Calculations on cubic antiperovskite Mg₃NSb with r²SCAN yield a 50 K vibrational entropy of 7.5 J/(mol K), a 100 K vibrational entropy of 32.0 J/(mol K), a 200 K vibrational entropy of 83.5 J/(mol K), a 298 K vibrational entropy of 124.0 J/(mol K), a 600 K vibrational entropy of 204.5 J/(mol K) and a 1000 K vibrational entropy of 266.5 J/(mol K).
With r²SCAN, we obtain for FeIrNb (Imma) an E_above_hull of 63 meV/atom, an atomisation energy per atom of 6.40 eV atom⁻¹, a DOS(EF) of 0.83 per eV per atom, a bare Sommerfeld coefficient of 5.85 mJ/(mol K²), a volumetric mass density of 12.75 g/cm3 and a formation energy E_f calculated with spin–orbit coupling (SOC) of -0.341 eV atom⁻¹.
With r2SCAN, quasi-harmonic to first order, at constant pressure, with the electrons' part, if any, we obtain for C₂TaV₂ (R-3m) a constant-pressure heat capacity Cp at room temperature computed with the r2SCAN functional of 94.5 J/(mol K).
With PBEsol+DMFT, we obtain for Pt₃Rh (Pm-3m) a Sommerfeld coefficient of 20.632 mJ/(mol K²).
With r2SCAN+rVV10, we obtain for C₁₀H₆CoN₆NaO₈ (P-1) a 50 K vibrational entropy of 38 J/(mol K), a 100 K vibrational entropy of 118 J/(mol K), a 200 K vibrational entropy of 269 J/(mol K), a 298 K vibrational entropy of 397 J/(mol K), a 600 K vibrational entropy of 720 J/(mol K) and a 1000 K vibrational entropy of 1037 J/(mol K).
With PET-OMAD-S (machine-learned potential), we obtain for Ta2W (I4/mmm) a min. optical phonon freq. at Γ (imag. as negative) of 141.6 1/cm, an average linear thermal expansion coefficient at room temperature of 6.367 ppm/K, a macroscopic Grüneisen parameter at room temperature of 1.648, an isobaric heat capacity at room temperature of 72.90 J/(mol K) and an entropy at 298.15 K of 113.40 J/(mol K).
With r²SCAN, we obtain for Al₂Ir₂Mg (P4/mbm) an E_above_hull of 39 meV/atom, an atomisation energy per atom of 5.44 eV atom⁻¹, a DOS(EF) of 0.25 per eV per atom, a bare Sommerfeld coefficient of 2.95 mJ/(mol K²), a volumetric mass density of 10.31 g/cm3 and a formation energy E_f calculated with spin–orbit coupling (SOC) of -0.782 eV atom⁻¹.
With PBEsol+DMFT, we obtain for Al₂Co₃Ge₂ (Immm) (same cell size and shape as Co₃Ga₂Ge₂) a Sommerfeld coefficient of 8.295 mJ/(mol K²).
Calculations on CaCuGa₂Pd₄ (R-3m) with r²SCAN yield an E_above_hull of 88 meV/atom, an atomisation energy per atom of 4.08 eV atom⁻¹, a DOS(EF) of 0.45 per eV per atom, a bare Sommerfeld coefficient of 8.48 mJ/(mol K²) and a volumetric mass density of 8.37 g/cm3.
Calculations on NbP (I4₁md) with r²SCAN yield an E_above_hull of 0.0 meV/atom, an atomisation energy per atom of 6.02 eV atom⁻¹, a DOS(EF) of 0.05 per eV per atom, a bare Sommerfeld coefficient of 0.26 mJ/(mol K²) and a volumetric mass density of 6.44 g/cm3. Measurements on NbP (I41md) find a Sommerfeld coefficient of 0.15 mJ/(mol K²) (below 10 K, from the heat capacity, on a single crystal) and a density of 6.5 g/cm³ (tetragonal, 298 K).
Calculations on Co₅Ir (P-62m) with PBEsol+DMFT yield a Sommerfeld coefficient of 75.84 mJ/(mol K²).
With PBEsol+DMFT, we obtain for Fe₃PbSn₂ (P-6m2) a Sommerfeld coefficient of 237.96 mJ/(mol K²).